First-principles data

Q: What does DFT-r2SCAN give for Ga$_{2}$Sr$_{2}$BaGe$_{2}$ (Immm)?
A: The atomic volume is 28.7 A^3/atom.

Task: estimate the BLYP result for LuAuTe2 (R-3m).
Answer: atomic volume 38.5 A^3/atom

Q: What does DFT-r2SCAN give for Ir6InSn2B3 (P-62m)?
A: The atomic volume is 15.0 A^3/atom.

Task: estimate the r2SCAN+rVV10 result for CsGe$_{2}$Nb$_{8}$Te$_{8}$ (P422).
Answer: atomic volume 27.7 A^3/atom

Q: What does BLYP give for ZnCd$_{3}$Ca$_{2}$O$_{6}$ (C2)?
A: The atomic volume is 20.4 A^3/atom.

Q: What does CHGNet 0.3.0 (machine-learned potential) give for YPdGa (P-62m)?
A: The atomic volume is 20.1 A^3/atom.

Task: estimate the DFT-HSE06 result for KAl3GeAs2 (Ama2).
Answer: atomic volume 25.3 A^3/atom

Q: What does DFT-r2SCAN give for Sr5PtC2S2 (Pmmm)?
A: The atomic volume is 27.9 A^3/atom.

Q: What does DFT-r2SCAN give for Zr$_{2}$Ba$_{5}$P$_{3}$ (Imma)?
A: The atomic volume is 38.5 A^3/atom.

Q: What does DFT-r2SCAN give for Hf5Ga3 (P63/mcm)?
A: The atomic volume is 19.4 A^3/atom.
Experimentally, it has a volume of 19.48 Å³/atom (diffraction).

Task: estimate the DFT-r2SCAN result for W$_{2}$PrNaO$_{8}$ (C2/m).
Answer: atomic volume 13.6 A^3/atom

Task: estimate the DFT-HSE06 result for GaTaO4 (Cmmm).
Answer: atomic volume 10.9 A^3/atom

Q: What does PET-OMat-S (machine-learned potential) give for AgRhMo$_{2}$ (Pmmm)?
A: The atomic volume is 15.6 A^3/atom.

Task: estimate the DFT-r2SCAN result for ZrAgDyS$_{4}$ (Imma).
Answer: atomic volume 23.6 A^3/atom

Q: What does r2SCAN+rVV10 give for HoCCl6 (C2/m)?
A: The atomic volume is 27.3 A^3/atom.

Q: What does DFT-r2SCAN give for Fe$_{2}$Tl$_{3}$S$_{4}$ (Pnma)?
A: The atomic volume is 25.1 A^3/atom.
Measurements on Fe2Tl3S4 (Pnma) find a volume of 24.50 Å³/atom (diffraction).